Computed values

MACE-MPA-0 (machine-learned potential) run on HfTaIn4 (#123), -2% biaxial strain in the (001) plane finished: lowest optical phonon at the zone centre (negative if imaginary) = 58.39 cm⁻¹
HSE06 + SOC run on Ga2Si2O7 (P21/c), holes (remark: The holes are so heavy that they may hop rather than move in bands, which the calculation assumes) finished: Seebeck coefficient at 900 K (doping 1e+18 per cm³) = 876 μV/K, Seebeck coefficient at 900 K (doping 1e+19 per cm³) = 678 μV/K, Seebeck coefficient at 900 K (doping 1e+20 per cm³) = 480 μV/K, Seebeck coefficient at 900 K (doping 1e+21 per cm³) = 281 μV/K
r²SCAN run on TmHfF7 (#4) (remark: 4f levels left out) finished: energy above hull = 12 meV/atom, density = 5.99 g/cm³, formation energy with spin-orbit coupling = -4.265 eV/atom
r2SCAN+rVV10 run on Na3AlTe3 (P21/c) finished: electrons per atom (filled shells, Al 3p) = 2.0, electrons per atom (filled shells, Te 5s) = 1.7, band centre from the valence band top (filled shells, Te 5s) = -10.06 eV, electrons per atom (filled shells, Te 5p) = 4.9, band centre from the valence band top (filled shells, Te 5p) = -1.36 eV
r²SCAN run on Ti6AlSiC4 (P-6m2) finished: volume = 12.3 Å³/atom
MACE-MPA-0 (machine-learned potential) run on V2PdCu (#123) finished: volume = 13.5 Å³/atom
r²SCAN run on CsAgF3 (#140), at 300 K finished: median speed (heat carriers along the best direction) = 2.1 km/s, median lifetime (heat carriers along the best direction) = 2.0 ps
r²SCAN run on HgBeS2 (#122), at 300 K finished: lattice thermal conductivity (a) = 2.2 W/(m K), lattice thermal conductivity (b) = 2.2 W/(m K), lattice thermal conductivity (c) = 1.9 W/(m K)
r²SCAN run on CaAuZn11 (#12) finished: states at the Fermi level per eV per atom of its element (Ca 3d) = 0.81, states at the Fermi level per eV per atom of its element (Au 5d) = 0.087, states at the Fermi level per eV per atom of its element (Zn 3d) = 0.008
r²SCAN run on LiSc2Ir (#225) finished: states at Fermi level with spin-orbit coupling = 0.56 per eV per atom, cohesive energy with spin-orbit coupling = 4.69 eV/atom
r2SCAN+rVV10 run on NiCoMoS4 (#1) finished: density = 5.10 g/cm³, energy above competing phases = 99 meV/atom, cohesive energy = 4.65 eV/atom, states at Fermi level = 0.21 per eV per atom
RPA@r2SCAN run on Ca2H3Br (#164) finished: formation energy = -1.08 eV/atom
r2SCAN shifted to the HSE06 gap run on Tl6Si2O7 (P-3) finished: theoretical onset above band gap = 0.84 eV, onset of direct absorption at 10 per μm = 3.67 eV, direct absorption at 589 nm = 0.00 per μm, efficiency of an ideal solar cell 0.5 μm thick by direct absorption = 9.2 %
HSE run on non-crystalline Si20.6Mg11.5Al6.1O61.8 (remark: a learned potential made the glass) finished: theoretical gap with tail states = 5.468 eV
r2SCAN+rVV10 shifted to the HSE06 gap run on MgGa2Se4 (#111) finished: refractive index at long wavelengths = 2.45, electronic permittivity = 6.00, refractive index at 589 nm = 2.63, birefringence at long wavelengths = 0.011, birefringence at 589 nm = 0.028, onset of direct absorption at 1 per μm = 2.39 eV; vs experiment: MgGa2Se4 (I-4): size of the birefringence = 0.048 (at 546 nm, polarizing microscope with Berek compensator)
HSE run on Ti2In (Cmcm), -0.75% biaxial strain in the (001) plane finished: volume = 18.1 Å³/atom
r²SCAN run on Zr5Pb3S (#193), Sr at infinite dilution (remark: it replaces Zr; with a chemical potential of -0.8 eV for the replaced atom) finished: heat of solution from its element = -0.44 eV
HSE06 + SOC run on Cu3AsSeS3 (#8) finished: mean electron effective mass = 0.38 m_e
r²SCAN run on Pd3Au2Cd (#12) finished: bulk modulus = 153 GPa
r2SCAN+rVV10 run on C3H3CsN2O3S (P21/c) finished: elastic constant (C44) = 6.6 GPa, elastic constant (C55) = 15.9 GPa, elastic constant (C66) = 9.7 GPa, elastic constant (C15) = -1.0 GPa, elastic constant (C25) = 3.2 GPa, elastic constant (C35) = 1.3 GPa
GGA-PBEsol run on Hf2TiMnAl3 (P6mm), +2% uniaxial strain along [11-20], other dimensions held finished: net magnetic moment = 0.17 μB/atom
HSE run on Cr4WF12 (#139) finished: theoretical least direct gap = 2.78 eV
r2SCAN+rVV10 with HSE06 band edges run on rock-salt PbS, phosphorus atom occupying a sulfur lattice site (P_S), in the growth that favours it most finished: formation energy with Fermi level in mid gap = 0.29 eV
r²SCAN run on Ta3Fe8Ga (#156) finished: states at Fermi level with spin-orbit coupling = 0.56 per eV per atom